r²SCAN run on S₃SeTe₃Y₄ [C2] finished: average distance between S and its 4 nearest neighbours = 2.738 Å, average distance between Se and its 4 nearest neighbours = 2.823 Å
r²SCAN run on FeNi₃Se₄ [P4̄3m] finished: fractional change in magnetic moment per fractional change in volume = 0.73, bulk modulus −V(∂P/∂V) = 44.8 GPa
r²SCAN run on Ca₂Ge₃Ir₄Zr [P4̄m2] finished: Ge 4p orbital occupancy per atom = 3.0, EF-referenced center of mass of the occupied Ge 4p partial DOS = -4.04 eV
rVV10 run on C₃H₅NTe₂ [P1̄], at 2 gigapascals (remark: doubtful) finished: effective mass of electrons = 0.97 m₀
r²SCAN run on LiH [Fm-3m] (remark: without LO-TO splitting) finished: highest Γ-point phonon frequency = 606 1/cm; vs expt.: highest zone-centre phonon 592.4 cm⁻¹
r²SCAN run on CoCuNi₂Sc₄ [R3̄m] finished: rigidity modulus = 54.3 GPa, Young's modulus of elasticity = 139 GPa, ν = 0.28, crystallographic density Dx = 5.47 g/cm³, bulk modulus −V(∂P/∂V) = 104 GPa, Ranganathan–Ostoja-Starzewski anisotropy index = 0.00
r2SCAN+rVV10 run on Ba2MnSe3 [Pnma] finished: crystallographic density Dx = 5.22 g/cm³, ΔE vs. competing phases = -36 meV per atom, cohesive energy per atom = 4.61 eV per atom
r²SCAN run on AuIn₂Pd (110) surface [Fm3̄m], 7.0 Å thick film finished: WF = 4.48 eV
r²SCAN run on Sr2AgZn [P21/m] finished: second-order elastic constant C46 = -1.2 GPa
r²SCAN run on BiGdO₃ [Cc] finished: rigidity modulus = 40 GPa, Young's modulus of elasticity = 107 GPa
r²SCAN run on La₃Rh₄Si₄ [Immm] finished: real permittivity ε′ at 633 nm = -0.63, dielectric loss factor ε″ at 633 nm wavelength = 12
r²SCAN run on Al₄GaY [Immm] finished: Vzz at the Al nucleus = 2.03 ×10²¹ V/m², Al quadrupolar asymmetry parameter ηQ = 0.29, magnitude of the Al quadrupole coupling constant = 7.21 MHz, highest NQR transition frequency for Al = 2.13 MHz